First-principles data

GW (G₀W₀@LDA) run on tetragonal lead(II) titanate, biaxially strained by -1% in the (001) plane finished: calculated energy gap = 3.29 eV
r²SCAN run on Ag2Lu2CaS5 (R3m) finished: density = 5.63 g/cm3, ΔE vs. competing phases = 22 meV per atom, E_coh = 4.80 eV per atom
HSE06 run on beryllium chromate (BeCrO4) (I-4) finished: calculated smallest direct gap = 4.00 eV
PET-OMat-S (machine-learned potential) run on Ga3NP2 (I-4m2), biaxially strained by +1.5% in the (001) plane finished: strain-induced change in total energy = 3.936 meV per atom, average in-plane stress (tensile positive) = 2.361 GPa
AM05 run on InAlPAs (Cc), neutral Al-on-As antisite, 32-atom cell (remark: doubtful: the moment doesn't fit the electron count, so bands are partly filled on this k-mesh) finished: M_tot per cell = 0.946 Bohr magnetons, maximum local spin moment = 0.073 Bohr magnetons
PBEsol run on potassium tetrafluoroargentate (KAgF4) (I4/mcm) finished: density = 3.721 g/cm3, average nearest-neighbor distance ⟨d_NN⟩ = 2.046 Å, a = 5.874 Å, unit cell dimension c = 11.54 Å, average Ag-site bond length (4 nearest neighbors) = 1.918 Å [experimental value: density 3.81 g/cm³ (KBrF4 type, powder, X-ray density), a = 5.9, c = 11.15 Å (KBrF4 type, X-ray powder diffraction)]
r2SCAN+rVV10 run on CsHg2Cl5 (C2/m) finished: heat of formation = -1.26 eV per atom
optB86b-vdW run on ZrSiBr (P4/nmm) finished: atomic volume = 20.8 Å³ per atom
r²SCAN run on MgFeGe (Pnma) finished: net spin moment = 0.00 Bohr magnetons per atom
r²SCAN run on CoNi3NaO5 (P2/m) finished: density = 6.10 g/cm3, ΔE vs. competing phases = 56 meV per atom, E_coh = 4.68 eV per atom
HSE06 run on GaAlB2O6 (P2/c) finished: heat of formation = -2.52 eV per atom
PBE run on tungsten digermanide (WGe2) (I4/mmm), (1 0 0) slab, 5.0 Å thick film finished: average nearest-neighbor distance ⟨d_NN⟩ = 2.573 Å, extent of the slab's atomic coordinates along the surface normal = 3.583 Å, separation of the closest pair of atoms = 2.384 Å
PBE run on TaTiC2 (P4/mmm), 1 + 1 superlattice finished: c-axis resistivity scaling figure of merit (ρ_0λ) = 9.392 10⁻¹⁶ Ω m²
r2SCAN+U run on Ni4Ta2O9 (Pbcn) finished: calculated energy gap = 3.18 eV
HSE06 run on NH4CuMoS4 (I-4) finished: calculated smallest direct gap = 2.43 eV
HSE06+D3 run on chalcopyrite copper thiogallate (I-42d) finished: net spin moment = 0.00 Bohr magnetons per atom
PBEsol run on Ga4P3N (P-43m) finished: bulk elastic modulus = 99 GPa
HSE06 run on SnAuRbTe3 (P4cc) finished: calculated energy gap = 1.47 eV
r2SCAN+rVV10 run on ZnK4As2 (R-3m), temperature: 300 finished: largest eigenvalue of κ_lat (r2SCAN, phonon BTE, T = 300 K) = 1.44 W m-1 K-1, 300 K lattice thermal conductivity (LTC) in the lowest-κ direction from r2SCAN Boltzmann transport calculations = 1.15 W m-1 K-1, κ_L anisotropy (max/min) at 300 K from the r²SCAN phonon BTE = 1.25, mean κ_lat at 300 K with no phonon–isotope scattering (r2SCAN phonon BTE) = 1.35 W m-1 K-1, mean relative spectral width of the phonon modes at 300 K from Boltzmann transport theory at the r²SCAN level = 3.5 %, cutoff MFP giving half of the total lattice thermal conductivity at 300 K by the BTE with the r2SCAN meta-GGA = 14.0 nm
r2SCAN+rVV10 run on RbBaScBr6 (P21) finished: heat of formation = -2.19 eV per atom
PET-OMAD, Reuss's bound at 300 K, on a structure that the potential relaxed and DFT didn't run on indium antimony telluride (In3SbTe2) (P-3m1) finished: K_R (300 K, MLIP) = 41 GPa
PET-OMat-S+D3(BJ) (machine-learned potential) run on Bi2SSeTe (R3m) finished: C44 = 20.17 GPa, VRH Poisson's ratio = 0.277
r²SCAN run on zinc-blende InP (F-43m) finished: density = 4.70 g/cm3, ΔE vs. competing phases = -281 meV per atom, E_coh = 3.27 eV per atom [experimental value: density 4.81 g/cm³ (zincblende, 298 K), cohesive energy 155 kcal/mol (four-coordinate structure)]
r²SCAN run on RbY2SbSe2 (P-3m1) finished: atomic volume = 30.7 Å³ per atom
PBEsol run on IrRu (R-3m) finished: density = 17.77 g/cm3, average nearest-neighbor distance ⟨d_NN⟩ = 2.681 Å, a = 2.681 Å, unit cell dimension c = 13.21 Å, average Ir-site bond length (12 nearest neighbors) = 2.686 Å
PBE run on delafossite silver indium oxide (R-3m) finished: lowest zone-center optical phonon frequency (negative if imaginary) = 80.61 cm-1
r2SCAN+rVV10 run on SnAcN (P2_1/c) finished: density = 8.14 g/cm3, ΔE vs. competing phases = -4 meV per atom, E_coh = 4.94 eV per atom, D(E_F) = 0.02 per eV per atom
r2SCAN+D3(BJ) run on Sb2Ge3O9 (P6_3/m), isolated sheet, 1L finished: cleavage energy E_cl = 0.68 J m-2
r²SCAN run on cesium dititanate (Cs2Ti2O5) (C2/m) finished: density = 4.54 g/cm3, ΔE vs. competing phases = -16 meV per atom, E_coh = 5.67 eV per atom
r²SCAN run on SnPdMgLi (F-43m) finished: atomic volume = 16.9 Å³ per atom [experimental value: volume 16.54 Å³/atom (diffraction)]
HSE06 run on TlSbS2 (Pm) finished: calculated smallest direct gap = 1.08 eV [experimental value: TlSbS2 (P-1): smallest direct gap 1.69 eV (300 K, reflectivity)]
PBEsol run on K2H2TeO5 (P-1) finished: atomic volume = 15.3 Å³ per atom